Computed values

Formula & Space group & Functional & Result & experimental value \\
\hline
SnNb$_{3}$S$_{6}$ (tin niobium sulfide) & P6$_{3}$/mcm & r2SCAN & energy above hull 0.0 meV/atom; cohesive energy 5.21 eV/atom; states at Fermi level 0.29 per eV per atom; unenhanced Sommerfeld coefficient 6.8 mJ/(mol K²); density 4.60 g/cm³; formation energy with spin-orbit coupling -1.179 eV/atom & SnNb3S6 (hexagonal, Sn-intercalated NbS2): density = 4.707 g/cm³ (calculated from X-ray cell) \\
Y-Zn-Al compound Y$_{2}$Zn$_{15}$Al$_{2}$ & R-3m & r2SCAN & energy above hull 2 meV/atom; cohesive energy 2.25 eV/atom; states at Fermi level 0.17 per eV per atom; unenhanced Sommerfeld coefficient 7.8 mJ/(mol K²); density 6.79 g/cm³ & - \\
Nd$_{5}$Mn$_{2}$O$_{12}$ (neodymium manganese oxide) & C2/m & r²SCAN+U & energy above hull 0.0 meV/atom; states at Fermi level 0.37 per eV per atom; unenhanced Sommerfeld coefficient 16.7 mJ/(mol K²); density 6.34 g/cm³; net moment without 4f moments 5 μB per formula unit & - \\
Hf4IrPt3 & Pmm2 & r2SCAN & energy above hull 9 meV/atom; cohesive energy 7.37 eV/atom; states at Fermi level 0.59 per eV per atom; unenhanced Sommerfeld coefficient 11.12 mJ/(mol K²); density 16.75 g/cm³; formation energy with spin-orbit coupling -1.166 eV/atom & - \\
Ca3Pt2Zn2P4 & P-3m1 & r2SCAN & energy above hull 23 meV/atom; cohesive energy 4.17 eV/atom; states at Fermi level 0.23 per eV per atom; unenhanced Sommerfeld coefficient 6.1 mJ/(mol K²); density 5.90 g/cm³; formation energy with spin-orbit coupling -1.055 eV/atom & - \\
IrAl3 & P63/mmc & r2SCAN & energy above hull 0.0 meV/atom; cohesive energy 5.22 eV/atom; states at Fermi level 0.22 per eV per atom; unenhanced Sommerfeld coefficient 2.08 mJ/(mol K²); density 7.42 g/cm³; formation energy with spin-orbit coupling -0.735 eV/atom & - \\
Na$_{3}$Ag$_{2}$IrO$_{6}$ (sodium silver iridium oxide) & C2/m & r2SCAN & energy above hull 56 meV/atom; cohesive energy 3.74 eV/atom; states at Fermi level 0.27 per eV per atom; unenhanced Sommerfeld coefficient 7.7 mJ/(mol K²); density 6.36 g/cm³; formation energy with spin-orbit coupling -0.988 eV/atom & - \\
Dy-Ga compound DyGa$_{2}$ & P6/mmm & r2SCAN & energy above hull 0.0 meV/atom; states at Fermi level 0.35 per eV per atom; unenhanced Sommerfeld coefficient 2.49 mJ/(mol K²); density 8.12 g/cm³ & - \\
Zr-Mn-Ni compound ZrMnNi & Imma & r2SCAN & energy above hull 5 meV/atom; cohesive energy 4.84 eV/atom; states at Fermi level 0.73 per eV per atom; unenhanced Sommerfeld coefficient 5.16 mJ/(mol K²); density 7.44 g/cm³ & - \\
CaPb$_{2}$IrO$_{6}$ (calcium lead iridium oxide) & P2$_{1}$/c & r2SCAN & energy above hull 34 meV/atom; cohesive energy 4.71 eV/atom; states at Fermi level 0.04 per eV per atom; unenhanced Sommerfeld coefficient 0.9 mJ/(mol K²); density 8.84 g/cm³; formation energy with spin-orbit coupling -1.472 eV/atom & - \\
Y-Sc-Sn compound YScSn & P4/nmm & r2SCAN & energy above hull 12 meV/atom; cohesive energy 4.55 eV/atom; states at Fermi level 0.66 per eV per atom; unenhanced Sommerfeld coefficient 4.71 mJ/(mol K²); density 5.27 g/cm³; formation energy with spin-orbit coupling -0.752 eV/atom & - \\
Ca-Zn compound Ca$_{5}$Zn$_{3}$ & P4/mmm & r2SCAN & energy above hull 2 meV/atom; cohesive energy 2.04 eV/atom; states at Fermi level 0.79 per eV per atom; unenhanced Sommerfeld coefficient 14.88 mJ/(mol K²); density 2.86 g/cm³ & - \\
Ni2Pd3Pt2 & C2/m & r2SCAN & energy above hull 35 meV/atom; cohesive energy 4.76 eV/atom; states at Fermi level 0.81 per eV per atom; unenhanced Sommerfeld coefficient 13.44 mJ/(mol K²); density 13.95 g/cm³; formation energy with spin-orbit coupling -0.041 eV/atom & - \\
USi$_{3}$ (uranium silicide) & Pm-3m & r2SCAN & energy above hull 13 meV/atom; states at Fermi level 0.46 per eV per atom; unenhanced Sommerfeld coefficient 4.28 mJ/(mol K²); density 8.20 g/cm³; formation energy with spin-orbit coupling -0.335 eV/atom & Sommerfeld coefficient = 14 mJ/(mol K²), density = 8.15 g/cm³ (L12 type, X-ray), formation enthalpy = -31.2 kcal/mol (298 K) \\
Ba2Cu3Al5 & Ibam & r2SCAN & energy above hull 142 meV/atom; cohesive energy 3.56 eV/atom; states at Fermi level 0.54 per eV per atom; unenhanced Sommerfeld coefficient 12.7 mJ/(mol K²); density 4.61 g/cm³ & - \\
Y3Ni4 & Cmcm & r2SCAN & energy above hull 24 meV/atom; cohesive energy 4.77 eV/atom; states at Fermi level 0.70 per eV per atom; unenhanced Sommerfeld coefficient 11.48 mJ/(mol K²); density 6.56 g/cm³ & - \\
Ba-Zn compound Ba$_{3}$Zn$_{4}$ & Cmcm & r2SCAN & energy above hull 36 meV/atom; cohesive energy 1.89 eV/atom; states at Fermi level 0.70 per eV per atom; unenhanced Sommerfeld coefficient 11.48 mJ/(mol K²); density 5.17 g/cm³ & - \\
Ta$_{2}$Mo$_{2}$C$_{3}$ (tantalum molybdenum carbide) & C2/m & r2SCAN & energy above hull 44 meV/atom; cohesive energy 7.55 eV/atom; states at Fermi level 0.40 per eV per atom; unenhanced Sommerfeld coefficient 6.51 mJ/(mol K²); density 11.74 g/cm³; formation energy with spin-orbit coupling -0.404 eV/atom & - \\
Pt13Zn3 & Amm2 & r2SCAN & energy above hull 31 meV/atom; cohesive energy 5.15 eV/atom; states at Fermi level 0.93 per eV per atom; unenhanced Sommerfeld coefficient 35.0 mJ/(mol K²); density 18.97 g/cm³; formation energy with spin-orbit coupling -0.242 eV/atom & - \\
Sc-Ta-Fe compound ScTaFe$_{2}$ & P4/mmm & r2SCAN & energy above hull 103 meV/atom; cohesive energy 5.35 eV/atom; states at Fermi level 0.30 per eV per atom; unenhanced Sommerfeld coefficient 2.80 mJ/(mol K²); density 9.58 g/cm³; formation energy with spin-orbit coupling -0.030 eV/atom & - \\
Ca-In-Al compound Ca$_{8}$InAl$_{2}$ & Immm & r2SCAN & energy above hull 49 meV/atom; cohesive energy 2.60 eV/atom; states at Fermi level 0.38 per eV per atom; unenhanced Sommerfeld coefficient 9.8 mJ/(mol K²); density 2.31 g/cm³ & - \\
WPd6Cu & P4/mmm & r2SCAN & energy above hull 18 meV/atom; cohesive energy 4.65 eV/atom; states at Fermi level 0.45 per eV per atom; unenhanced Sommerfeld coefficient 8.48 mJ/(mol K²); density 12.66 g/cm³; formation energy with spin-orbit coupling -0.084 eV/atom & - \\
Ta-Zn compound Ta$_{4}$Zn$_{3}$ & P6/mmm & r2SCAN & energy above hull 0.0 meV/atom; cohesive energy 5.31 eV/atom; states at Fermi level 0.37 per eV per atom; unenhanced Sommerfeld coefficient 6.09 mJ/(mol K²); density 13.73 g/cm³; formation energy with spin-orbit coupling -0.127 eV/atom & - \\
Pd-Ag compound Pd$_{5}$Ag$_{4}$ & I4/mmm & r2SCAN & energy above hull 13 meV/atom; cohesive energy 3.61 eV/atom; states at Fermi level 0.51 per eV per atom; unenhanced Sommerfeld coefficient 10.89 mJ/(mol K²); density 11.19 g/cm³ & - \\